Mg4S2SeTe (Amm2) was studied in r²SCAN, where its lowest q = 0 optical phonon frequency ν_opt (minus sign if imaginary) equals 52.49 cm-1.

Within r2SCAN+rVV10 shifted to the HSE06 gap, monoclinic NpPbK2Cl8 (P2/m, No. 10) is found to have a static index of refraction (electronic only) of 1.88, a high-frequency dielectric constant of 3.55, a real part of the complex refractive index at 589 nm of 1.97, a double refraction at long wavelengths of 0.057, a refractive-index anisotropy at 589 nm of 0.099 and a direct absorption onset at α = 1 μm⁻¹ of 2.46 eV.

Within r²SCAN, tetragonal Ni2Zr3 (P4/mbm, No. 127) is found to have a mean Bader charge on zirconium atoms of 1.07 e and a mean Bader charge on nickel atoms of -1.61 e.

tetragonal PdYAs2 (I4/mmm, No. 139) was studied in r²SCAN, where its V_zz(Y) equals -0.36 ×10²¹ V/m² and its quadrupole asymmetry parameter for yttrium equals 0.00.

A Co dopant on a Sb site (Co_Sb) in monoclinic BiBa2SbO6 was studied in HSE06, where its (0/1−) defect level above the top of the valence band equals 0.58 eV and its (0/1−) defect level below the bottom of the conduction band equals 2.23 eV.

Conduction electrons in orthorhombic AuNa2Sb (Cmcm, No. 63) was studied in r2SCAN + spin-orbit coupling (remark: The undoped crystal's own electrons and holes change the coefficient by 10 μV/K or more up to 10¹⁸ per cm³ at 600 K and up to 10¹⁹ at 900 K, and the second set's often at heavier doping and lower temperature too. Those values hang on the gap, and on giving electrons and holes the same relaxation time. r2SCAN usually makes a gap too narrow. HSE06 gives these bands a gap of 0.53 eV), where its thermopower at 300 K for a doping level of 1e+18 cm⁻³ equals -376 μV/K, its thermopower at 300 K for a doping level of 1e+19 cm⁻³ equals -194 μV/K and its thermopower at 300 K for a doping level of 1e+20 cm⁻³ equals -74 μV/K.

Within r²SCAN, monoclinic TiPO4F (C2/c, No. 15) is found to have a nearest-neighbour P–O distance of 1.53 Å, a nearest-neighbour Ti–O distance of 1.90 Å and a nearest-neighbour Ti–F distance of 1.95 Å.

monoclinic Al2CuBr8 (C2/m, No. 12) was studied in r2SCAN+U+rVV10, where its nearest-neighbour Al–Br distance equals 2.26 Å and its nearest-neighbour Cu–Br distance equals 2.46 Å.

cubic Sn3MgC (Pm-3m, No. 221) was studied in PBEsol, where its ΔE_f equals 0.72 eV per atom.

the orthorhombic AgRbO2 (100) surface (Cmcm, No. 63) (film 7.0 angstroms in thickness) was studied in HSE06, where its computed direct band gap equals 2.493 eV.

B1 LiF (+0.8% (110) biaxial strain) was studied in HSE06+BSE, where its binding energy of the lowest zero-momentum exciton equals 2.128 eV, its energy of the first bright exciton equals 9.207 eV and its RI at 589 nm (incl. excitons) equals 1.479. In the lab, unstrained LiF (Fm-3m) shows an exciton binding energy of 1800 meV and a refractive index of 1.3791 (at 1970.1 nm, 293 K).

Within r²SCAN, monoclinic Ir2BiBa3O9 (C2/c, No. 15) is found to have a modulus of elasticity in shear of 45.1 GPa, a Young's modulus of elasticity of 120 GPa, a Poisson ratio of 0.34, a crystallographic density D_x of 8.45 g/cm3, an incompressibility K of 122 GPa and an A_U of 0.19.

Within r2SCAN+U, α-Co2SiO4 is found to have a net spin moment of 0.00 μB/atom.

tetragonal ZnNa2SiTe4 (I-42m, No. 121) was studied in r2SCAN+rVV10, where its computed E_g^dir equals 0.80 eV and its computed E_g (with SOC) equals 0.70 eV.

orthorhombic TaTiAlN4 (Imma, No. 74) was studied in r²SCAN, where its ΔE_f equals -1.39 eV per atom.

Within r2SCAN+rVV10, from the Fermi surface, In4Ga3Al (I4/mmm) is found to have a mean intraband plasma frequency of 10.18 eV.

tetragonal NiTiZr (P4/nmm, No. 129) was studied in PET-OMat-S (machine-learned potential), where its lowest q = 0 optical phonon frequency ν_opt (minus sign if imaginary) equals 70.89 cm-1.

monoclinic AlCa2GeP (P2_1/m, No. 11) was studied in r²SCAN (remark: without LO-TO splitting), where its highest optical phonon frequency at Γ equals 378 cm-1.

tetragonal TaO2(110) deposited on orthorhombic K2PtS2(011) was studied in r2SCAN+rVV10 (remark: this method failed a lab check: work of separation), where its work of separation per unit area equals 0.689 J/m².

tetragonal AlAg2BS4 (I-4, No. 82) (-0.75% (001) biaxial strain) was studied in MACE-MPA-0 (machine-learned potential), where its E(ε) − E(0) equals 0.540 meV/atom and its half-trace of the in-plane stress tensor (compression negative) equals -0.611 GPa.

the junction between Mg0.4375Zn0.5625Te and Hg0.4375Zn0.5625S0.125Te0.875 on GaSb(001) was studied in HSE06 + spin-orbit coupling, where its CBO (Hg0.4375Zn0.5625S0.125Te0.875 − Mg0.4375Zn0.5625Te) equals -1.202 eV, its VBO (Mg0.4375Zn0.5625Te − Hg0.4375Zn0.5625S0.125Te0.875) equals -0.445 eV, its computed band gap of Mg0.4375Zn0.5625Te equals 2.347 eV and its computed band gap of Hg0.4375Zn0.5625S0.125Te0.875 equals 0.700 eV.

the tetragonal BiPr2O2 (101) surface (I4/mmm, No. 139) was studied in r²SCAN, where its work function equals 3.79 eV.

monoclinic CrPrO4Cl (C2/m, No. 12) was studied in HSE06 (remark: 4f levels left out), where its computed bandgap energy equals 2.77 eV.

orthorhombic HgAg2GeSe4 (Pmn2_1, No. 31) (-1% (001) biaxial strain) was studied in HSE06, where its computed direct band gap equals 0.611 eV.

Within PBE+D3, hexagonal WB4 (P6_3/mmc, No. 194) is found to have a bulk modulus B of 309 GPa. Experiment gives WB4 (hexagonal hP10, P63/mmc) a bulk modulus of 262.5 GPa (single crystal, 295 K, single-crystal X-ray diffraction under pressure to 54 GPa).

Within r²SCAN, orthorhombic IrNiCo (Imm2, No. 44) is found to have an elastic stiffness C11 of 425 GPa, an elastic stiffness C12 of 182 GPa, an elastic stiffness C13 of 98.5 GPa, an elastic stiffness C22 of 334 GPa, an elastic stiffness C23 of 201 GPa and an elastic stiffness C33 of 442 GPa.

NiV3O8 (P1) was studied in HSE06, where its computed E_g^dir equals 2.33 eV.

tetragonal NiCo2MnN (P4/mmm, No. 123) was studied in r²SCAN, where its ΔE_f equals -0.11 eV per atom.

monoclinic Ti4Sm2BaO12 (Pm, No. 6) was studied in r²SCAN (remark: 4f levels left out), where its computed bandgap energy equals 2.67 eV.

Within r²SCAN, tetragonal Pt3PrB (P4mm, No. 99) is found to have an elastic stiffness C11 of 257 GPa, an elastic stiffness C12 of 157 GPa, an elastic stiffness C13 of 139 GPa, an elastic stiffness C33 of 260 GPa, an elastic stiffness C44 of 57.7 GPa and an elastic stiffness C66 of 113 GPa.

amorphous Te-Si (33 at.% Si, balance Te) was studied in r2SCAN with HSE06's shift (remark: a learned potential made the glass; this method failed a lab check: Tauc gap, between like materials), where its computed E_Tauc equals 1.297 eV.

rhombohedral Fe3Sb7O14Br2 (R3, No. 146) was studied in r2SCAN+U+rVV10 (remark: the magnetic order is undecided), where its maximum on-site magnetic moment equals 3.88 Bohr magnetons, its magnetization equals 0.12 T and its magnetic energy difference ΔE = E_other − E_FM (lowest-energy other order) equals -69 meV per magnetic atom.